Crystal; Space group; System; Theory; Remark; Result; expt.
beta-cristobalite silica; Fd-3m, cubic; -; GW (G0W0 from r2SCAN); -; computed band gap 9.31 eV; SiO2 (amorphous): band gap 8.9 eV (approximate)
CaGeSiO5; C2/c; O vacancy, site 8f at 0.19 0.43 0.91; r2SCAN with HSE06 band edges; -; "transition level above valence band (+2/0) 3.66 eV; transition level below conduction band (+2/0) 2.06 eV; transition level above valence band (0/-1) 5.32 eV; transition level below conduction band (0/-1) 0.40 eV; transition level above valence band (-1/-2) 5.49 eV; transition level below conduction band (-1/-2) 0.24 eV"; -
HfAuCd2; F-43m; -; DFT (r2SCAN); -; lowest optical phonon at the zone centre (negative if imaginary) 87.84 cm⁻¹; -
AgY4La3; P4/mmm, tetragonal; -; DFT (r2SCAN); -; "electrons per atom (filled shells, Ag 4d) 9.7; band centre from the Fermi level (filled shells, Ag 4d) -5.18 eV"; -
t-ZrO2(100)/M'-type GdTaO4(001) heterojunction; -; -; r2SCAN+rVV10 with HSE06 band edges; 4f levels left out; "valence offset (film less substrate) 0.29 eV; conduction offset (film less substrate) 0.38 eV"; -
Au4AgBa2Ge3; P-4m2, tetragonal; -; DFT (r2SCAN); -; "reflectance (450 nm) 51 %; reflectance (550 nm) 59 %; reflectance (633 nm) 55 %; reflectance (650 nm) 54 %"; -
Au6Cu5Sc; Cmmm, orthorhombic; -; DFT (r2SCAN); -; "mean Bader basin volume (Sc) 9.7 Å³; mean Bader basin volume (Cu) 11.6 Å³; mean Bader basin volume (Au) 19.3 Å³"; -
PuRh3; Pm-3m; -; DFT (PBEsol); -; "density 15.09 g/cm³; mean distance to the nearest neighbour 2.781 Å; lattice constant a 3.933 Å; mean distance from the Rh site to its 12 nearest neighbours 2.781 Å"; a = 4.042 Å (X-ray powder diffraction)